Simulation summary

Sr2SbCl in R-3m was studied in PET-OMat-S (machine-learned potential), where its min. optical phonon freq. at Γ (imag. as negative) equals 38.44 cm^-1. monoclinic cobalt diphosphide (CoP2) in P2_1/c, #14 was studied in DFT-HSE06, where its calculated minimum vertical gap between the valence and conduction bands equals 0.77 eV and its calculated Eg (with SOC) equals 0.77 eV. Experiment gives it a band gap of 0.34 eV (powder, temperature dependence of resistivity). K2SnCl4 in Cmmm was studied in r²SCAN+rVV10, where its mean atomic volume equals 33.9 Å3/atom. Within r²SCAN+rVV10, amorphous Si57Ba33Al10 oxynitride with 16% N (remark: a learned potential made the glass) is found to have a ρ of 3.74 g/cm³. MgMnSb in P4/nmm was studied in DFT-r2SCAN, where its calculated Eg (with SOC) equals 0.00 eV. Within DFT-r2SCAN, Ru4AlSi3 in I4/mmm is found to have an interband ε2 at 3 eV of 14 and an interband ε2 at 5 eV of 7.4. Within r²SCAN+rVV10, I4/mmm Ba4Sb2O(101) on P-3m1 CaMg2Bi2(0001) is found to have a work of interfacial separation of 0.91 J/m2, a shortest interatomic distance across the interface of 1.90 Å and an interface dipole potential step ΔV of -1.68 eV. Within TASK, KLuO2 in P63/mmc (+6.75% shear strain between [1-100] and [11-20]) is found to have a calculated energy band gap of 5.57 eV. Within r²SCAN+rVV10, the (010) surface of monoclinic CuAlTeS in Cc, #9 is found to have a surface semilocal EA of 3.56 eV and an E_vac − E_VBM (semilocal DFT) of 5.38 eV. Within DFT-r2SCAN, the (102) surface of monoclinic V8MoTc2 in C2/m, #12 is found to have a specific surface energy of 3.22 J/m2. Within DFT-r2SCAN, VB2 on AlN(0001) is found to have an interfacial energy of 2.57 J/m2. Within r²SCAN+U, KCaV2F9 in C2221 is found to have a frequency of the softest optical mode at the Brillouin-zone center of 30 cm^-1. Within DFT-r2SCAN, orthorhombic MgMnHfSe4 in Imma, #74 (remark: without LO-TO splitting) is found to have a top zone-centre optical mode of 301 cm^-1. Within DFT-r2SCAN, the (10-1) surface of monoclinic HfZr5N6 in C2/m, #12 (outermost layer HfZr5N6, subsurface HfZr5N6) is found to have a specific surface energy of 1.59 J/m2. Within r²SCAN+U, monoclinic SrLaMnTaO6 in Pc, #7 is found to have a stiffness matrix element C11 of 246 GPa, a stiffness matrix element C12 of 107 GPa, a stiffness matrix element C13 of 114 GPa, a stiffness matrix element C22 of 214 GPa, a stiffness matrix element C23 of 107 GPa and a stiffness matrix element C33 of 227 GPa. Within DFT-r2SCAN, ScPdZnIn in F-43m is found to have a N_3d(EF) of Sc in states/(eV·Sc atom) of 0.85, a N_4d(EF) of Pd in states/(eV·Pd atom) of 0.17, a N_3d(EF) of Zn in states/(eV·Zn atom) of 0.012, a N_5s(EF) of In in states/(eV·In atom) of 0.024 and a N_5p(EF) of In in states/(eV·In atom) of 0.32. Within DFT-r2SCAN, tetragonal LaIr2Zn4 in P4_2/mnm, #136 (remark: metallic, and in good metals electrons carry most of the heat) is found to have a Pugh's ratio B/G of 4.69, a vl of 3.78 km/s, a speed of sound (transverse waves) of 1.54 km/s, an average sound speed v_avg of 1.74 km/s, a Debye characteristic temperature of 201 K and a minimal lattice thermal conductivity (k_min) of 0.57 W m-1 K-1. YPdPt2Ga2 in P-3m1 was studied in DFT-r2SCAN, where its nearest-neighbour Pt–Ga distance equals 2.51 Å, its nearest-neighbour Pd–Ga distance equals 2.78 Å and its nearest-neighbour Y–Pt distance equals 3.07 Å. Within DFT-r2SCAN, the (110) surface of CaYS2 in P4/mmm (5.5 Å film) (remark: doubtful) is found to have an electron work function of 2.04 eV. Within MACE-MPA-0 (machine-learned potential), Co2Ni in P-3m1 is found to have a mean atomic volume of 10.9 Å3/atom. A vacant oxygen site in tetragonal perovskite strontium hafnate (position 4a, x/a = 0, y/b = 0, z/c = 0.25) was studied in r²SCAN with HSE06 band edges (remark: further charges may be stable; The perfect crystal gains by a distortion that a defect or a carrier set off in another calculation, so it is probably unstable at 0 K, and these numbers are for the undistorted form), where its ZPL position for hole capture by a center of charge +1 equals 3.47 eV, its relaxation energy for hole capture in charge state +1 equals 1.06 eV, its avg. phonon energy (h⁺ capture at q = +1) equals 49 meV, its lower bound on the Huang–Rhys factor S for hole capture in charge state +1 equals 21.7, its ΔEb (classical, nonradiative hole capture, q = +1) equals 1.37 eV and its peak emission energy Eem for hole capture at charge +1 (if radiative) equals 2.41 eV. monoclinic AcSbS3 in P2_1/m, #11 was studied in r²SCAN + SOC, where its r²SCAN energy gap with spin-orbit interaction equals 2.13 eV. A neutral N interstitial in In3Ga2N5 in R3m (30-atom cell, from the pure elements) was studied in DFT (LDA) (remark: doubtful: it includes the strain energy of another functional's geometry), where its defect formation energy equals 2.38 eV. CrN(100) [Fm-3m] on top of Mg3NF3(100) [Pm-3m] was studied in r²SCAN+rVV10, where its work of interfacial separation equals 2.72 J/m2, its shortest interatomic distance across the interface equals 2.13 Å and its interface dipole potential step ΔV equals 1.05 eV. Within r²SCAN+rVV10, orthorhombic TlGaGeTe3 in Cmcm, #63 is found to have a real relative permittivity (n² − k²) at 633 nm of 25 and an ε″(633 nm) of 18. Within DFT-r2SCAN, strontium incorporated on the vanadium sublattice in D022 vanadium trialuminide in I4/mmm, #139 (1 in every 9 substituted) is found to have a DOS near EF (about ±0.4 eV) of 0.292 states/eV per atom. monoclinic CsNiScS3 in P2_1/m, #11 was studied in r²SCAN+rVV10, where its nearest-neighbour Ni–S distance equals 2.24 Å, its nearest-neighbour Sc–S distance equals 2.52 Å and its nearest-neighbour Cs–S distance equals 3.43 Å. tetragonal RhAuZn2 in P4/mmm, #123 was studied in PBEsol + SOC, where its superconducting transition temperature for μ* = 0.10 equals 0.00 K and its superconducting transition temperature for μ* = 0.16 equals 0.00 K. Within DFT-r2SCAN, orthorhombic La2Zn5Ge in Cmcm, #63 is found to have a La 5d electron count per atom (filled states) of 2.7, a centroid of the occupied La 5d PDOS (EF = 0) of -2.13 eV, a La 4f electron count per atom (filled states) of 0.2, a centroid of the occupied La 4f PDOS (EF = 0) of -1.38 eV, a Zn 3d electron count per atom (filled states) of 10 and a centroid of the occupied Zn 3d PDOS (EF = 0) of -7.36 eV. Within r²SCAN+rVV10, InSe(0001) [P6_3/mmc] on top of AgGaSe2(110) [I-42d] is found to have a work of interfacial separation of 0.191 J/m2, a shortest interatomic distance across the interface of 3.36 Å and an interface dipole potential step ΔV of -0.00512 eV. trigonal chromium(III) selenide (Cr2Se3) in P-31c, #163 was studied in DFT-r2SCAN, where its formation enthalpy equals -0.83 eV/atom. As measured, Cr2Se3 (γ) has a formation enthalpy of -246.7 kJ/mol, or -0.51138 eV/atom (298 K). A neutral vacant lanthanum site in monoclinic La2FeGaO6 in P2_1/c, #14 (La-rich) was studied in DFT-r2SCAN, where its defect formation energy equals 10.30 eV.